Task: estimate the SG4 result for Mo2Co in I4/mcm.
Answer: mean atomic volume 13.6 A^3/atom

Q: What does r2SCAN+rVV10 give for La2Se2S in Cmc21?
A: The mean atomic volume is 27.9 A^3/atom.

Task: estimate the r2SCAN result for NaGeCl3 in R3c, #161 ((0001) in-plane biaxial strain of +0.75%).
Answer: mean atomic volume 30.1 A^3/atom

Task: estimate the r2SCAN result for ordered GaP0.8Sb0.2 in Imm2, #44.
Answer: mean atomic volume 21.7 A^3/atom

Q: What does AM05 give for L12 TaRh3 in Pm-3m, #221?
A: The mean atomic volume is 14.1 A^3/atom.
As measured, it has a volume of 14.38 Å³/atom (diffraction).

Q: What does PET-OMat-S (machine-learned potential) give for Sn3Pb3Si2 in P3m1, #156?
A: The mean atomic volume is 34.5 A^3/atom.

Q: What does r2SCAN give for SnV4S8 in F-43m, #216?
A: The mean atomic volume is 19.1 A^3/atom.

Task: estimate the PET-OMat-S (machine-learned potential) result for Ta3IrGa5 in P-62m, #189.
Answer: mean atomic volume 16.2 A^3/atom

Task: estimate the r2SCAN+rVV10 result for ordered InAs0.75P0.25 in Pmm2, #25.
Answer: mean atomic volume 27.4 A^3/atom

Task: estimate the GFN1-xTB (tight binding) result for 2H-germanium ((11-20) in-plane biaxial strain of +2.4%).
Answer: mean atomic volume 25.1 A^3/atom
Experiment gives unstrained Ge (Fd-3m) a volume of 22.63 Å³/atom (298 K, diffraction).

Q: What does PBEsol give for Zn2Pb3S3Se2 in R-3m, #166?
A: The mean atomic volume is 22.5 A^3/atom.

Task: estimate the r2SCAN result for La4CoBi in C2/c, #15.
Answer: mean atomic volume 31.5 A^3/atom